Computed values

YMoO3 in Pnma; HSE06 hybrid DFT; theoretical band gap: 2.86 eV
rock salt hafnium(IV) carbide in Fm-3m; HSE06 hybrid DFT; theoretical band gap: 0.00 eV
rhombohedral chromic bromide; HSEsol; theoretical band gap: 3.10 eV; vs measured: optical gap 1.68 eV (4.2 K, optical absorption)
LaRhO3 in Pnma, on the r2SCAN structure; DD-r2SCANH with spin-orbit coupling; theoretical band gap: 1.74 eV; vs measured: band gap 1.6 eV
TiSn7O16 in Cmmm; HSE06 hybrid DFT; theoretical band gap: 3.24 eV
CdZnSe2 in P-4m2; GW (G0W0 from r2SCAN); theoretical band gap: 2.12 eV; vs measured: CdZnSe2 (alloy, F-43m): band gap 2.1 eV (experimental value quoted from Adachi's 2009 compilation)
Rb2Cd2O3 in P21/c; HSE06 hybrid DFT; theoretical band gap: 1.95 eV
Co2Ni3 in I4/mmm, (110) surface, 6.9 Å film; HSE06 hybrid DFT; theoretical band gap: 0.00 eV